First-principles data

## YScInN<sub>3</sub> [P3m1, trigonal]
GGA-PBEsol results
remark: without LO-TO splitting
maximum zone-center phonon frequency (no LO-TO splitting): 587 1/cm

## Sr2Rh4IrB4 [Fmmm]
isotropic Eliashberg theory in r²SCAN results
T<sub>c</sub> (isotropic Migdal–Eliashberg): 3.8 K

## Ca<sub>2</sub>YF<sub>7</sub> [C2, monoclinic], site: Ca1
an estimate of Ce³⁺'s light (PBEsol ΔSCF and a learned potential's force constants, scaled to measurement) results
estimated Ce³⁺ 5d→4f emission energy: 3.79 eV

## LiBa2CuF6 [Fm-3m]
r²SCAN results
bulk modulus B<sub>0</sub>: 78 GPa

## Zr<sub>3</sub>Re<sub>3</sub>Si<sub>2</sub>B [P-62m, hexagonal]
r²SCAN results
net magnetization: 0.00 Bohr magnetons per atom

## KCa<sub>2</sub>InBr<sub>6</sub> [Amm2, orthorhombic]
r²SCAN+rVV10 results
density: 3.76 g/cc
E<sub>hull</sub> (compound itself excluded from the hull): 1 meV atom⁻¹
E<sub>coh</sub>: 3.63 eV/atom

## zircon-type YAsO4 [I41/amd]
GGA-PBEsol results
bulk modulus B<sub>0</sub>: 137 GPa
expt.: bulk modulus 142 GPa (zircon, powder, 300 K, high-pressure XRD)

## CaYPt<sub>2</sub> [Fm-3m, cubic]
r²SCAN results
formation enthalpy: -1.13 eV/atom

## Cs<sub>2</sub>KCrF<sub>6</sub> [Fm-3m, cubic]
r²SCAN+U results
cell volume per atom: 18.2 Å³ per atom
expt.: volume 18.25 Å³/atom (diffraction)

## W2Ta [P-3m1]
MACE-MPA-0 (machine-learned potential) results
softest optical mode frequency at q = 0 (negative if unstable): 143.3 1/cm

## C [Fd-3m, cubic], ε_[001] = +1.6%, uniaxial
GGA-PBE results
energy difference ΔE with respect to the unstrained lattice: 4.652 meV atom⁻¹
σ (uniaxial, tension positive): 16.28 GPa

## Ge2TeSe [R3m]
an independent-particle absorption spectrum (r²SCAN, shifted to G0W0's gap) results
absorption coefficient at 1064 nm: 4.42 per μm
Δn(1064 nm): 0.638
n at 1064 nm: 6.46
calculated energy of the absorption threshold above the fundamental gap: 0.17 eV

## Pd<sub>3</sub>Pb<sub>2</sub>S<sub>2</sub> [Imma, orthorhombic]
r²SCAN results
density: 8.96 g/cc
E<sub>hull</sub> (compound itself excluded from the hull): 32 meV atom⁻¹
E<sub>coh</sub>: 3.87 eV/atom
total DOS at the Fermi energy: 0.19 per eV per atom
expt.: Pd3Pb2S2 (laflammeite, monoclinic): density 9.41 g/cm³ (natural mineral, calculated from X-ray cell)

## α-CsReO4 [I41/amd]
the Bethe-Salpeter equation (on r²SCAN's bands, from G0W0's gap) results
calculated first bright exciton energy (based on the G0W0 gap): 4.82 eV

## GdMg<sub>5</sub>Cu<sub>2</sub> [Immm, orthorhombic]
r²SCAN results
largest site-resolved magnetic moment: 7.22 μ_B
saturation magnetisation μ_0M_s: 0.00 T
abs(P(E<sub>F</sub>)): 0.0 %
energy of the lowest non-ferromagnetic order relative to the ferromagnetic state: -16 meV per magnetic atom

## c-AlN with 10^16.5 cm⁻³ of Mg incorporated during growth (650 °C, anion share 1, 10^0 bar hydrogen) and a subsequent anneal at 650 °C
VASP (PBEsol with hybrid band edges) results
remark: hydrogen from H2 or its compound with the anion, whichever gives it the lower chemical potential
acceptor transition level relative to the VBM: 0.444 eV

## Li<sub>3</sub>Br<sub>2</sub>Cl [Cmc2<sub>1</sub>, orthorhombic]
r²SCAN+rVV10 results
density: 2.61 g/cc
E<sub>hull</sub> (compound itself excluded from the hull): 17 meV atom⁻¹
E<sub>coh</sub>: 3.37 eV/atom

## NaAuPb [Fmmm, orthorhombic]
PET-OMat-S (machine-learned potential) results
cell volume per atom: 25.6 Å³ per atom

## AlB2P2As [I-4m2], +1.5% uniaxial strain along [001]
GGA-PBEsol results
softest optical mode frequency at q = 0 (negative if unstable): 144.7 1/cm
isotropic average of the lattice thermal conductivity tensor at 300 K: 109.2 W m-1 K-1
basal-plane (⊥ c) lattice thermal conductivity at T = 300 K: 131.0 W m-1 K-1
mean κ<sub>lat</sub> of the monoisotopic crystal at T = 300 K: 111.3 W m-1 K-1

## HfWC [P3m1, trigonal]
GGA-PBEsol results
C13: 141.5 GPa
C33: 470.3 GPa
C44: 103.5 GPa
Drude plasma energy ħω_p averaged over directions: 1.609 eV
unscreened plasma energy in the basal plane: 1.570 eV
bare c-axis plasma frequency ω<sub>p</sub>,c: 1.685 eV

## NaNCO [R3m], +1% biaxial strain in the (0001) plane
HSE06@PBE results
calculated E<sub>g</sub>: 5.92 eV

## layered perovskite KLaTiO<sub>4</sub>
r²SCAN results
formation enthalpy: -3.27 eV/atom

## Ba<sub>4</sub>Pd<sub>11</sub>Cd<sub>2</sub>(0001) [R-3m, rhombohedral]
r²SCAN results
specific surface energy: 0.33 J/m^2

## layered antiperovskite Na<sub>4</sub>OI<sub>2</sub>
r²SCAN+rVV10 results
cell volume per atom: 23.9 Å³ per atom
expt.: volume 25.03 Å³/atom (diffraction)

## Cs2SiF6 [Fm-3m]
r²SCAN results
density: 3.86 g/cc
E<sub>hull</sub> (compound itself excluded from the hull): -87 meV atom⁻¹
E<sub>coh</sub>: 4.69 eV/atom

## Zr<sub>2</sub>Mo<sub>3</sub>Al [P6<sub>3</sub>/mmc, hexagonal]
r²SCAN results
calculated E<sub>g</sub>: 0.00 eV

## K2OsSnH6 [Fm-3m]
r²SCAN results
formation enthalpy: -0.01 eV/atom

## Be<sub>5</sub>SiB<sub>3</sub> [Imm2, orthorhombic]
GGA-PBE results
shear modulus of elasticity: 163 GPa
Young's modulus: 363 GPa

## Fe<sub>2</sub>PtNi [C2/m, monoclinic]
GGA-PBEsol results
net magnetization: 1.63 Bohr magnetons per atom

## Tl<sub>2</sub>Pd<sub>3</sub>S<sub>4</sub> [Fmmm, orthorhombic]
r²SCAN results
net magnetization: 0.00 Bohr magnetons per atom

## PbLaYO<sub>2</sub> [C2/m, monoclinic]
r²SCAN+rVV10 results
density: 7.09 g/cc
E<sub>hull</sub> (compound itself excluded from the hull): 12 meV atom⁻¹
E<sub>coh</sub>: 6.30 eV/atom
total DOS at the Fermi energy: 0.31 per eV per atom

## Li<sub>3</sub>AsSe<sub>4</sub> [P-43m, cubic]
r²SCAN results
density: 3.57 g/cc
E<sub>hull</sub> (compound itself excluded from the hull): 71 meV atom⁻¹
E<sub>coh</sub>: 3.00 eV/atom